Computed values

Compound & Symmetry & System & Method & Remark & Result & observed \\
\hline
cubic CuNi$_3$ & Pm$\bar{3}$m & - & DFT-r2SCAN & - & single-axis rms displacement u$_{rms}$ (Ni, 0 K) 0.040 angstrom; single-axis rms displacement u$_{rms}$ (Cu, 0 K) 0.038 angstrom & - \\
PtS & P42/m & V on Pt's site, site 2c at 0 0.5 0, in the growth that favours it most & r²SCAN with HSE06 band edges & further charges may be stable & ΔH$_f$ (E$_F$ = E$_{VBM}$ + E$_g$/2) 0.95 eV & - \\
YCuBC & P4/nmm & - & SevenNet-0 (machine-learned potential) & - & C$_{44}$ 49.80 GPa; Poisson's ratio from the Hill-averaged bulk and shear moduli 0.299; longitudinal wave velocity of the polycrystalline aggregate 5.953 km/s; speed of sound (shear waves, polycrystal) 3.188 km/s; θ$_D$^el 454.4 K & - \\
monoclinic HfBaGe$_2$O$_7$ & C2 & - & DFT-r2SCAN & - & stiffness matrix element C$_{44}$ 81.7 GPa; stiffness matrix element C$_{55}$ 76.7 GPa; stiffness matrix element C$_{66}$ 43.7 GPa; stiffness matrix element C$_{15}$ -1.6 GPa; stiffness matrix element C$_{25}$ 39.1 GPa; stiffness matrix element C$_{35}$ 20.3 GPa & - \\
La2O2Se & P63/mmc & at 600 K & DFT-r2SCAN & - & cubic-to-harmonic force ratio in percent at classical thermal displacements 21; 100 × τ$_{4ph}$⁻¹/τ$_{total}$⁻¹ for heat-carrying modes 9; wave-like tunneling share of κ$_L$ in percent 5 & - \\
hexagonal BiHfMg$_{14}$ & P$\bar{6}$m2 & - & DFT-r2SCAN & - & average Bader charge of Mg 0.62 e; average Bader charge of Hf -5.87 e; average Bader charge of Bi -2.59 e & - \\
tetragonal SrZn$_2$GeSi & No. 107 & - & DFT-HSE06 & - & calculated electronic band gap 0.00 eV & - \\
triclinic disodium disulfate & P$\bar{1}$ & - & DFT-r2SCAN & - & phonon contribution to the Helmholtz free energy (T = 50 K) 89 meV per atom; phonon contribution to the Helmholtz free energy (T = 100 K) 87 meV per atom; phonon contribution to the Helmholtz free energy (T = 200 K) 76 meV per atom; phonon contribution to the Helmholtz free energy (T = 298 K) 58 meV per atom; phonon contribution to the Helmholtz free energy (T = 600 K) -27 meV per atom; phonon contribution to the Helmholtz free energy (T = 1000 K) -191 meV per atom & - \\
tetragonal PdRh$_3$Fe$_4$ & P4/mmm & - & DFT-r2SCAN & - & resistivity–mean free path product along the worst axis 13.8 ×10⁻¹⁶ Ω m²; degree of spin polarization of the current 63 % & - \\
orthorhombic strontium zirconium oxide & Pnma & CB electrons & HSE06 with spin–orbit coupling & - & S at carrier concentration 1e+18 cm⁻³ and T = 600 K -638 μV/K; S at carrier concentration 1e+19 cm⁻³ and T = 600 K -441 μV/K; S at carrier concentration 1e+20 cm⁻³ and T = 600 K -258 μV/K; S at carrier concentration 1e+21 cm⁻³ and T = 600 K -113 μV/K & - \\
copper(II) molybdate-III & - & - & DFT-r2SCAN & not the ground state & mean atomic volume 11.1 Å3/atom & volume 11.13 Å³/atom (diffraction) \\
LaSe2 & P4/nmm & - & r²SCAN with spin–orbit coupling & The undoped crystal's own electrons and holes change the coefficient by 10 μV/K or more up to 10²⁰ per cm³ at 300 K, up to 10²¹ at 600 K and up to 10²¹ at 900 K, and the second set's often at heavier doping and lower temperature too. Those values hang on the overlap, and on giving electrons and holes the same relaxation time. r2SCAN can close a real gap & intrinsic S at 300 K 1 μV/K; intrinsic S at 600 K 2 μV/K & - \\